compound	symmetry	method	result	experiment
MgFeTiO4	P41	HSE	max abs(m) in Fe atomic spheres 3.44 μB	-
half-Heusler CoZrSb	F4̄3m	vdW-DF3-opt2	isotropic shear modulus 80.3 GPa; effective isotropic Young modulus Y 203 GPa; polycrystalline Poisson's ratio ν 0.262; C11 278 GPa; C12 74.2 GPa; C13 74.2 GPa	Young's modulus 201 GPa